{"formula": "Mg2AtBr3", "sg": "#164", "xc": "r2SCAN shifted to the HSE06 gap + SOC", "refractive index at 589 nm (across c)": 2.01, "refractive index at 589 nm (along c)": 1.99}
{"formula": "C10H14Cu2I2N4Se2", "sg": "#14", "xc": "r2SCAN+rVV10 shifted to the HSE06 gap", "refractive index at 589 nm (at 33° from c)": 1.95, "refractive index at 589 nm (along b)": 2.08, "refractive index at 589 nm (at 46° from a)": 2.13}
{"formula": "Bi3PoCl7", "sg": "#156", "xc": "r2SCAN shifted to the HSE06 gap + SOC", "refractive index at 589 nm (across c)": 3.63, "refractive index at 589 nm (along c)": 2.62}
{"formula": "TlGa2I3", "sg": "#139", "xc": "r2SCAN+rVV10 shifted to the HSE06 gap", "refractive index at 589 nm (across c)": 3.01, "refractive index at 589 nm (along c)": 3.03}
{"formula": "RbZnScSe3", "sg": "Cmcm", "xc": "r2SCAN+rVV10 shifted to the HSE06 gap", "refractive index at 589 nm (along a)": 2.68, "refractive index at 589 nm (along b)": 2.41, "refractive index at 589 nm (along c)": 2.65}
{"formula": "Li2CePuF8", "sg": "I-4", "xc": "r2SCAN+U shifted to the HSE06 gap", "refractive index at 589 nm (across c)": 1.52, "refractive index at 589 nm (along c)": 1.54}
{"formula": "Cs3Na2SnP3", "sg": "Cmce", "xc": "r2SCAN+rVV10 shifted to the HSE06 gap", "refractive index at 589 nm (along a)": 3.12, "refractive index at 589 nm (along b)": 3.09, "refractive index at 589 nm (along c)": 2.84}
{"formula": "CeScO3Cl", "sg": "#12", "xc": "r2SCAN shifted to the HSE06 gap", "refractive index at 589 nm (at 15° from a)": 2.09, "refractive index at 589 nm (at 34° from c)": 2.17, "refractive index at 589 nm (along b)": 2.21}
{"formula": "Cs3Pm(PO4)2", "sg": "P-3m1", "xc": "r2SCAN shifted to the HSE06 gap", "refractive index at 589 nm (across c)": 1.70, "refractive index at 589 nm (along c)": 1.67}
{"formula": "Rb2CdSnO4", "sg": "#82", "xc": "r2SCAN shifted to the HSE06 gap", "refractive index at 589 nm (across c)": 1.85, "refractive index at 589 nm (along c)": 1.81}
{"formula": "Na2Sn(BO3)2", "sg": "R-3", "xc": "r2SCAN shifted to the HSE06 gap", "refractive index at 589 nm (across c)": 1.70, "refractive index at 589 nm (along c)": 1.63}
{"formula": "KHAs2O6", "sg": "P21/c", "xc": "r2SCAN shifted to the HSE06 gap", "refractive index at 589 nm (at 13° from c)": 1.67, "refractive index at 589 nm (along b)": 1.68, "refractive index at 589 nm (at 18° from a)": 1.68}
{"formula": "LiPdGeO4", "sg": "#74", "xc": "r2SCAN shifted to the HSE06 gap", "refractive index at 589 nm (along a)": 2.47, "refractive index at 589 nm (along b)": 2.59, "refractive index at 589 nm (along c)": 2.79}
{"formula": "Ba3MgUS6", "sg": "R-3c", "xc": "r2SCAN+rVV10 shifted to the HSE06 gap", "refractive index at 589 nm (across c)": 2.28, "refractive index at 589 nm (along c)": 2.39}
{"formula": "Fe2(OH)3Cl", "sg": "P21/c", "xc": "r2SCAN+U shifted to the HSE06 gap", "refractive index at 589 nm (along a)": 1.76, "refractive index at 589 nm (along c)": 1.78, "refractive index at 589 nm (along b)": 1.78}
{"formula": "Cs2AlHF4", "sg": "P4/mmm", "xc": "r2SCAN shifted to the HSE06 gap", "refractive index at 589 nm (across c)": 1.47, "refractive index at 589 nm (along c)": 1.52}
{"formula": "SrV2F6", "sg": "P-31m", "xc": "r2SCAN+U shifted to the HSE06 gap", "refractive index at 589 nm (across c)": 1.51, "refractive index at 589 nm (along c)": 1.49}
{"formula": "K3Hg2Cl2F5", "sg": "#139", "xc": "r2SCAN shifted to the HSE06 gap", "refractive index at 589 nm (across c)": 1.64, "refractive index at 589 nm (along c)": 1.72}
{"formula": "KSrTaS4", "sg": "#11", "xc": "r2SCAN+rVV10 shifted to the HSE06 gap", "refractive index at 589 nm (nearly perpendicular to the ab plane)": 2.22, "refractive index at 589 nm (along b)": 2.27, "refractive index at 589 nm (at 5° from a)": 2.30}
{"formula": "Ag2MgHgCl6", "sg": "#146", "xc": "r2SCAN shifted to the HSE06 gap", "refractive index at 589 nm (across c)": 2.03, "refractive index at 589 nm (along c)": 1.97}
{"formula": "Ca2MnN2", "sg": "#12", "xc": "r2SCAN shifted to the HSE06 gap", "refractive index at 589 nm (along b)": 1.93, "refractive index at 589 nm (at 13° from c)": 2.97, "refractive index at 589 nm (at 41° from a)": 3.54}
{"formula": "ScInCl6", "sg": "C2", "xc": "r2SCAN+rVV10 shifted to the HSE06 gap", "refractive index at 589 nm (perpendicular to the ab plane)": 1.85, "refractive index at 589 nm (along a)": 1.89, "refractive index at 589 nm (along b)": 1.89}
{"formula": "(H3O)2C2O2N8", "sg": "C2/m", "xc": "r2SCAN+rVV10 shifted to the HSE06 gap", "refractive index at 589 nm (along b)": 1.47, "refractive index at 589 nm (nearly perpendicular to the ab plane)": 2.00, "refractive index at 589 nm (at 9° from a)": 2.04}
{"formula": "C7H14ClN10NdO6", "sg": "P-1", "xc": "r2SCAN+rVV10 shifted to the HSE06 gap", "refractive index at 589 nm (at 33° from a)": 1.59, "refractive index at 589 nm (at 46° from b)": 1.74, "refractive index at 589 nm (at 40° from c)": 1.81}
{"formula": "Ca3Ce2HfP6", "sg": "#12", "xc": "r2SCAN shifted to the HSE06 gap", "refractive index at 589 nm (nearly perpendicular to the ab plane)": 3.16, "refractive index at 589 nm (along b)": 4.72, "refractive index at 589 nm (at 5° from a)": 4.75}
{"formula": "NaLiPdO2", "sg": "#44", "xc": "r2SCAN shifted to the HSE06 gap", "refractive index at 589 nm (along a)": 2.22, "refractive index at 589 nm (along b)": 1.96, "refractive index at 589 nm (along c)": 2.13}
{"formula": "C16H14CdN2O6", "sg": "#15", "xc": "r2SCAN+rVV10 shifted to the HSE06 gap", "refractive index at 589 nm (along a)": 1.62, "refractive index at 589 nm (along b)": 1.99, "refractive index at 589 nm (perpendicular to the ab plane)": 2.12}
{"formula": "AgPdCl4", "sg": "P-1", "xc": "r2SCAN+rVV10 shifted to the HSE06 gap", "refractive index at 589 nm (at 35° from b)": 1.55, "refractive index at 589 nm (at 46° from a)": 1.90, "refractive index at 589 nm (another way at 46° from a)": 2.10}
{"formula": "scheelite-type NaIO4", "sg": "I41/a", "xc": "r2SCAN shifted to the HSE06 gap", "refractive index at 589 nm (across c)": 1.86, "refractive index at 589 nm (along c)": 1.84, "experiment": "refractive index = 1.705 (H0_4, tetragonal, at 589 nm, in the basal plane), refractive index = 1.743 (powder, at 589 nm, along c, grain immersion in white light)"}
{"formula": "C28H28N2Ni2O14", "sg": "#2", "xc": "r2SCAN+rVV10 shifted to the HSE06 gap", "refractive index at 589 nm (at 40° from c)": 1.54, "refractive index at 589 nm (at 25° from a)": 1.88, "refractive index at 589 nm (at 32° from b)": 1.98}
{"formula": "K3NbO(AsO4)2", "sg": "#62", "xc": "r2SCAN shifted to the HSE06 gap", "refractive index at 589 nm (along a)": 1.75, "refractive index at 589 nm (along b)": 1.72, "refractive index at 589 nm (along c)": 1.76}
{"formula": "NaLi4ReO6", "sg": "C2/m", "xc": "r2SCAN shifted to the HSE06 gap", "refractive index at 589 nm (at 34° from c)": 2.21, "refractive index at 589 nm (at 17° from a)": 2.23, "refractive index at 589 nm (along b)": 2.26}